First-principles data

| formula | symmetry | system | method | remark | result | measured |
|---|---|---|---|---|---|---|
| GaP$_3$O$_9$ | Cc | - | DFT (r2SCAN) | - | maximum electromechanical coupling coefficient k_t² 0.7 %; piezoelectric charge coefficient d$_{33}$ along the direction of its maximum 1.9 pC/N; maximum longitudinal piezoelectric constant e$_{33}$ 0.19 C m⁻²; max. clamped-film piezoelectric constant e31,f 0.13 C m⁻²; maximum longitudinal piezoelectric voltage coefficient 36.7 mV m/N; maximum piezoelectric energy-harvesting FOM (e$_{31}$,f)²/(ε_0ε_r) 0.3 GPa | - |
| monoclinic Ga$_2$O$_3$(100) covered by cubic BaSnO$_3$(100) | - | - | r2SCAN+rVV10 with HSE06 band edges | - | hole barrier from BaSnO$_3$ into Ga$_2$O$_3$ 0.442 eV; electron barrier from Ga$_2$O$_3$ into BaSnO$_3$ -1.14 eV | - |
| VTeS | C2/m | - | r2SCAN+rVV10 | the magnetic order is undecided | total magnetic moment per atom 0.0 μ_B/atom | - |
| TaGe | Pnma | - | r2SCAN with the coupling to phonons | - | Sommerfeld constant γ from r2SCAN 8.43 mJ/(mol K²) | - |
| Mg$_2$Hg$_3$S$_4$Se | I$\bar{4}$m2 | - | DFT (PBEsol) | - | heat of formation -0.6 eV per atom | - |
| GaP | - | Hf$_\text{i}$ migration, net charge 0, unpaired electrons: 2 | hybrid DFT (HSE06) | - | three-dimensional diffusion barrier 1.21 eV | - |
| KBaHfTaO$_6$ | F$\bar{4}$3m | temperature: 300, grain: 20 | Boltzmann equation in r2SCAN | - | directionally averaged lattice thermal conductivity κ$_L$ at room temperature from the r2SCAN phonon BTE 9.48 W/(m·K); κ$_{lat}$ along the lowest-conductivity axis (T = 300 K, BTE, r²SCAN) 9.48 W/(m·K); ratio of maximum to minimum directional lattice thermal conductivity at room temperature from the Boltzmann transport equation with the r2SCAN functional 1.00; average phonon linewidth-to-frequency ratio at room temperature from the Boltzmann transport equation with r2SCAN 1.34 %; relative coherence contribution to the lattice thermal conductivity at room temperature (BTE, r2SCAN) 4.57 %; mean phonon thermal conductivity κ$_{ph}$ at room temperature and 20 nm grain size calculated with the r2SCAN functional 5.1 W/(m·K) | - |
| Cs$_3$RbTl$_2$F$_9$ | P$\bar{3}$m1 | - | DFT (r2SCAN) | - | Bader partial charge averaged over Cs sites 0.92 e; Bader partial charge averaged over Rb sites 0.90 e; Bader partial charge averaged over Tl sites 1.64 e; Bader partial charge averaged over F sites -0.77 e | - |
| MgTe$_3$O$_8$ | C2/c | - | DFT (r2SCAN) | - | 5s orbital population per Te atom (occupied states) 1.2; normalized first moment of the occupied Te 5s projected density of states about the VBM -8.92 eV; 5p orbital population per Te atom (occupied states) 1.6; normalized first moment of the occupied Te 5p projected density of states about the VBM -5.20 eV; 2p orbital population per O atom (occupied states) 5.1; normalized first moment of the occupied O 2p projected density of states about the VBM -3.18 eV | - |
| SrLaAu$_2$Sb$_2$ | P$\bar{3}$m1 | - | PET-MAD-S 1.6 (machine-learned potential) | - | lowest optical-branch frequency at the BZ center (negative for an imaginary mode) 37.00 cm⁻¹ | - |
| KCNO | Pbcm | - | DFT (PBEsol) | - | theoretical energy band gap 4.7 eV | - |
| RhSe6Cl3 | R-3c | - | r2SCAN+SOC | - | VB spin splitting 0.00 meV; linear-in-k valence-band spin-splitting parameter 0.00 eV Å; spin-orbit-induced spin splitting in the conduction band 0.00 meV; conduction band spin splitting parameter α$_c$ 0.00 eV Å | - |
| IrCu7Zn4 | P-1 | - | DFT (r2SCAN) | - | electronic density of states N(E$_F$) with SO coupling 0.29 per eV per atom; E$_{coh}$ with spin-orbit coupling 3.37 eV per atom | - |
| Y$_2$ZrN$_3$ | I4/mmm | - | DFT (PBEsol) | without LO-TO splitting | highest phonon wavenumber at q = 0 (without LO–TO splitting) 551 cm⁻¹ | - |
| BiSe$_2$ | C2/m | - | r2SCAN+SOC | The undoped crystal's own electrons and holes change the coefficient by 10 μV/K or more up to 10¹⁹ per cm³ at 600 K and up to 10²⁰ at 900 K, and the second set's often at heavier doping and lower temperature too. Those values, of which some even have their sign reversed, hang on the gap, and on giving electrons and holes the same relaxation time. r2SCAN usually makes a gap too narrow. HSE06 gives these bands a gap of 0.45 eV | Seebeck coefficient at zero doping and T = 300 K -178 μV K⁻¹; Seebeck coefficient at zero doping and T = 600 K -67 μV K⁻¹; Seebeck coefficient at zero doping and T = 900 K -40 μV K⁻¹ | - |
| AgAuRu$_2$Se$_5$ | Pca2$_1$ | - | r2SCAN+rVV10 | - | mass density 9.08 g/cm3; energy relative to competing phases 73 meV/atom; cohesive energy per atom 4.09 eV per atom; density of states at the Fermi energy 0.17 per eV per atom | - |
| ScMg$_2$Sn$_3$ | Cmmm | - | DFT (r2SCAN) | - | mass density 5.44 g/cm3 | - |
| C21H12Cl2N2O3 | P-1 | - | r2SCAN+rVV10 | - | Bader partial charge averaged over C sites 0.19 e; Bader partial charge averaged over H sites 0.14 e; Bader partial charge averaged over O sites -1.19 e; Bader partial charge averaged over N sites -0.81 e; Bader partial charge averaged over Cl sites -0.23 e | - |
| Ga2Si2O7 | P21/c | F on O's site, site 4e at 0.3 0.51 0.15 | r2SCAN with HSE06 band edges | - | emission bandwidth at room temperature for hole capture by a center of charge 0 0.85 eV | - |
| In$_5$SnSb$_3$Te | P1 | - | HSE06 with spin-orbit coupling where it matters, at 300 K | - | conduction-band DOS effective mass from HSE06 0.01 m_0 | - |
| La$_2$Cd$_2$AsPO$_2$ | P4mm | - | DFT (r2SCAN) | - | theoretical energy band gap 1.6 eV | - |
| monoclinic HfZrO$_4$(001) [ferroelectric hafnia (100)] covered by tetragonal Fe$_2$B(001) | - | - | r2SCAN+rVV10 | this method failed a lab check: work of separation | work of separation W$_{sep}$ 1.55 J/m2 | - |
| Rh$_3$Bi$_2$Te | Cmcm | (010) face | RPBE | - | RPBE ΔE$_{ads}$(*H) -0.33 eV | - |
| Ga$_2$GeTe$_4$ | I$\bar{4}$m2 | - | DFT (PBEsol) | - | mean atomic volume 26 Å3/atom | - |
| Sm$_2$(Se$_2$O$_5$)$_2$(SeO$_3$) | P2$_1$/c | - | r2SCAN+rVV10 shifted to the HSE06 gap | 4f levels left out | direct absorption onset at α = 1 μm⁻¹ 5.18 eV; theoretical absorption edge offset above E$_g$ 0.06 eV; direct absorption onset at α = 10 μm⁻¹ 5.46 eV; direct contribution to the absorption coefficient at 589 nm 0.00 per μm; ideal PCE at 0.5 μm absorber thickness (direct transitions only) 0.0 % | - |
| K$_3$SbS$_3$ | P2$_1$3 | - | r2SCAN+rVV10 shifted to the HSE06 gap | - | n$_∞$ 2.04; high-frequency dielectric constant ε$_∞$ 4.15; n(589 nm) 2.14; V$_d$ 13; direct absorption onset at α = 1 μm⁻¹ 3.65 eV; theoretical absorption edge offset above E$_g$ 0.10 eV | - |
| LiO | C2/m | - | hybrid DFT (HSE06) | - | theoretical minimum vertical band gap 5.153 eV | LiO (P63/mmc): optical gap 3.0 eV (powder, 295 K, UV/Vis diffuse reflectance) |
| CoNbTe2 | P21/c | - | r2SCAN+rVV10 | - | average Bader volume per Co atom 12.5 Å3; average Bader volume per Nb atom 14.7 Å3; average Bader volume per Te atom 31.9 Å3 | - |
| Li2Sn(OH)6·2H2O | P21/c | - | r2SCAN+rVV10 | - | one-dimensional r.m.s. amplitude of vibration of lithium atoms at 298 K 0.120 angstrom; one-dimensional r.m.s. amplitude of vibration of tin atoms at 298 K 0.087 angstrom; one-dimensional r.m.s. amplitude of vibration of oxygen atoms at 298 K 0.111 angstrom; one-dimensional r.m.s. amplitude of vibration of hydrogen atoms at 298 K 0.156 angstrom | - |
| argutite (GeO$_2$) | - | - | hybrid DFT (HSE06) | - | theoretical energy band gap 3.7 eV | band gap 4.68 eV (rutile, 10 K, optical absorption) |
| KSrNb2O6F | Immm | at 300 K | DFT (r2SCAN) | - | median group velocity v$_g$ of the heat carriers in the most thermally resistive direction 1.6 km/s; median relaxation time of heat-carrying phonons along the lowest-κ direction 9.9 ps | - |
| K2BeCl4 | P21/m | - | r2SCAN+rVV10 | - | zz component of the Be electric-field-gradient tensor in its principal axis system 0.072 ×10²¹ V/m²; asymmetry parameter of the electric field gradient at Be 0.38; absolute value of the nuclear quadrupole coupling constant of beryllium 0.092 MHz; max. NQR freq. (Be) 0.047 MHz | - |